HSE predicts that tetragonal BaCu₆Si₂ in P4/mmm has a calculated band gap of 0.00 eV.
r²SCAN+U gives YCoF6 in C2 an elastic constant (C11) of 58.8 GPa, an elastic constant (C12) of 26.1 GPa, an elastic constant (C13) of 39.6 GPa, an elastic constant (C22) of 60.7 GPa, an elastic constant (C23) of 37.5 GPa and an elastic constant (C33) of 110 GPa.
PET-OMAD-S (machine-learned potential) gives CaPdAg4 in F-43m a formation energy of -0.17 eV per atom.
HSE gives orthorhombic BaCu₃O₄ in Cmmm (remark: doubtful) a calculated widest gap near the Fermi level of 2.629 eV, a calculated gap between filled and empty levels of 2.629 eV and a largest spin moment on one atom of 0.647 μB.
r²SCAN predicts that tetragonal BaZn₂AlSi in I4mm has an electrons per atom (filled shells, Ba 5p) of 6.0, a band centre from the Fermi level (filled shells, Ba 5p) of -13.22 eV, an electrons per atom (filled shells, Zn 3d) of 10, a band centre from the Fermi level (filled shells, Zn 3d) of -7.35 eV, an electrons per atom (filled shells, Al 3p) of 3.0 and a band centre from the Fermi level (filled shells, Al 3p) of -2.41 eV.
r²SCAN gives monoclinic Lu₂GeO₅ in C2/c an electron mass (at 14° from the normal to the bc plane) of 0.40 m_e, an electron mass (along b) of 0.43 m_e and an electron mass (at 14° from c) of 0.46 m_e.
r²SCAN gives orthorhombic Mn₂CuAl₃ in Cmmm a resistivity times mean free path along worst axis of 41.8 ×10⁻¹⁶ Ω m².
HSE predicts that triclinic C₂₈H₁₆N₄O₂S₂ in P1̄ has a calculated least direct gap of 0.78 eV and a calculated band gap with spin-orbit coupling of 0.75 eV.
r²SCAN predicts that ZnMn3Cr8S16 in R3m (at 600 K) has a lattice thermal conductivity (a) of 7.0 W/(m K), a lattice thermal conductivity (b) of 7.0 W/(m K) and a lattice thermal conductivity (c) of 7.6 W/(m K).
r²SCAN predicts that fluorite-type PtIn₂ (+3% shear strain between [110] and [001]) has a lowest optical phonon at the zone centre (negative if imaginary) of 132.4 cm⁻¹.
r²SCAN+U gives monoclinic Cu₂InIrO₆ in C2/c a sizes of spin moments (with spin-orbit coupling, Cu) of 0.46 μB.
r²SCAN+rVV10 gives monoclinic C₁₂H₁₄CuN₄O₄ in P2₁ a site moments (Cu) of 0.65 μB.
r²SCAN predicts that amorphous Ge₃₃Te₃₉Se₂₈ (at.%) (remark: a learned potential made the glass) has a static dielectric constant of 17.574.
GGA-PBEsol gives Y2LuAlO6 in R-3 (+1% biaxial strain in the (10-10) plane) a static dielectric constant of 18.1.
r²SCAN with HSE06 band edges predicts that the magnesium interstitial in 4H-SiC (in the growth that favours it most) (remark: further charges may be stable) has a formation energy with Fermi level at valence band top (charge +2) of 1.99 eV, a formation energy with Fermi level at valence band top (charge +1) of 4.94 eV and a formation energy with Fermi level at valence band top (charge 0) of 8.04 eV.
r²SCAN+rVV10 with HSE06 band edges gives the Ni(100)/K₂S₃(010) interface (remark: this method failed a lab check: a barrier's change between two metals on one substrate) an electron barrier of 0.57 eV and a hole barrier of 1.80 eV.
r²SCAN predicts that hexagonal LaPt₄B in P6/mmm has an electrons per atom (filled shells, La 5d) of 2.0, a band centre from the Fermi level (filled shells, La 5d) of -3.60 eV, an electrons per atom (filled shells, La 4f) of 0.2, a band centre from the Fermi level (filled shells, La 4f) of -2.63 eV, an electrons per atom (filled shells, Pt 5d) of 8.9 and a band centre from the Fermi level (filled shells, Pt 5d) of -3.66 eV.
HSE predicts that orthorhombic Zn₃V₂O₈ in Cmce has a calculated band gap of 4.51 eV. When it is measured, the band gap is 2.96 eV (powder, UV-vis absorption edge with integrating sphere).
r²SCAN predicts that a self-trapped electron in Ca4SiN4 in P21/c (remark: no self-trapped carrier was found) has a trapping energy of 0.00 eV.
HSE gives tetragonal Li₂EuGeSe₄ in I4̄2m a calculated least direct gap of 1.87 eV.
r²SCAN gives orthorhombic YRuIn₂ in Cmcm a colour CIELAB (L*) of 76, a colour CIELAB (a*) of 1, a colour CIELAB (b*) of -6 and a colour CIELAB (C*) of 6.
r²SCAN predicts that orthorhombic CuZn₂AlTe₄ in Ama2 has a formation energy of -0.48 eV per atom.
r²SCAN+U gives KCuScF6 in C2 a site moments (Cu) of 0.81 μB.
r²SCAN gives orthorhombic Zr₂Ti in Cmcm a calculated band gap of 0.00 eV.
r²SCAN+SOC predicts that tetragonal CrNi₂Pt in I4̄m2 has a magnetic anisotropy constant of -4.81 MJ/m³ and a magnetic anisotropy energy of -1.5 meV per magnetic atom.
r²SCAN+rVV10 predicts that amorphous C₅₇Si₃₂H₁₁ (2.362 g/cm3) (remark: a learned potential made the glass) has a harmonic heat capacity (500 K) of 1.12 J/(g K) and a harmonic heat capacity (600 K) of 1.21 J/(g K).
r²SCAN+U predicts that rhombohedral CoW₃(PO₄)₆ in R3 has an energy above hull of 17 meV/atom and a density of 4.21 g/cm³.
r²SCAN+SOC gives electrons in the conduction band of orthorhombic TeO₂ in Ima2 a Seebeck coefficient at 600 K (doping 1e+18 per cm³) of -662 μV/K, a Seebeck coefficient at 600 K (doping 1e+19 per cm³) of -464 μV/K, a Seebeck coefficient at 600 K (doping 1e+20 per cm³) of -268 μV/K and a Seebeck coefficient at 600 K (doping 1e+21 per cm³) of -107 μV/K.
r²SCAN predicts that monoclinic B₃AsO₆ in C2 (at 300 K) has a median free path (heat carriers) of 8.1 nm, a median speed (heat carriers) of 4.1 km/s and a median lifetime (heat carriers) of 2.3 ps.
r²SCAN gives hexagonal ErAuSn in P6₃mc a reflectance (450 nm) of 55 %, a reflectance (550 nm) of 56 %, a reflectance (633 nm) of 55 % and a reflectance (650 nm) of 54 %.
r²SCAN+rVV10 gives the (110) surface of Bi3TaO7 in P-1 a surface energy of 0.72 J/m².
HSE06+D3 predicts that orthorhombic GdScS₃ in Pnma has a calculated least direct gap of 2.84 eV. In experiments on it, the band gap is 2.1 eV (optical band gap).